formula & symmetry & system & functional & remark & result & observed \\
\hline
ScIn3B3 & R3m & - & DFT-PBEsol & - & a 8.631 Å; unit cell dimension c 6.609 Å; ρ$_{calc}$ 4.929 g/cm3; average nearest-neighbor distance 2.018 Å; shortest In nearest-neighbour distance 2.228 Å; largest In–ligand distance in the first coordination shell 2.441 Å & - \\
cubic KCoO$_{3}$ & Pm-3m & - & DFT (r2SCAN) & - & energy by which FM order is favored over the best competing order 213 meV per magnetic atom & - \\
Cu & Fm-3m & -2.4% biaxial strain in the (001) plane, other dimensions held & MACE-MPA-0 (machine-learned potential) & - & energy relative to the unstrained structure 12.59 meV per atom; avg. in-plane stress (+ = tension) -7.398 GPa & - \\
tetragonal LaRhCuSn$_{2}$ & P4/nmm & - & DFT (r2SCAN) & - & ρ$_{calc}$ 8.27 g/cm3; energy relative to competing phases 11 meV per atom; atomization energy per atom 4.60 eV per atom; total density of states (TDOS) at E$_{F}$ 0.47 per eV per atom & - \\
D023 ZrAl3 & I4/mmm & - & DFT (r2SCAN) & - & bandwidth of hyperbolic dispersion 0.00 eV; lightness index L* 81; smallest eigenvalue of the plasma frequency tensor 3.52 eV & - \\
orthorhombic Cs$_{2}$LiInBi$_{2}$ & Ibam & - & r2SCAN+rVV10 & - & ρ$_{calc}$ 5.85 g/cm3; atomization energy per atom 2.40 eV per atom & - \\
cubic TiO & Pm-3m & - & r2SCAN+U & - & magnetic moment 0.1 μ_B/atom & - \\
Tl2SiF6 & Fm-3m & - & DFT (r2SCAN) & - & mean atomic volume 17 A^3/atom & - \\
PbI2 & P42/nmc & - & r2SCAN, of the electrons alone & - & birefringence Δn 0.120; real part of the refractive index 2.516 & PbI2 (P-3m1): refractive index 2.7 \\
hexagonal MoPN & P6$_{3}$mc & - & DFT (r2SCAN) & - & magnetic moment 0.0 μ_B/atom & - \\
orthorhombic La$_{2}$O$_{2}$Se & Amm2 & - & DFT-PBE & - & mean atomic volume 23 A^3/atom & La2O2Se (P-3m1): volume 20.44 Å³/atom (diffraction) \\
monoclinic Ti$_{2}$TaNbSi$_{8}$ & Pm & - & DFT (LDA) & doubtful: it includes the strain energy of another functional's geometry & heat of formation -0.5 eV per atom & - \\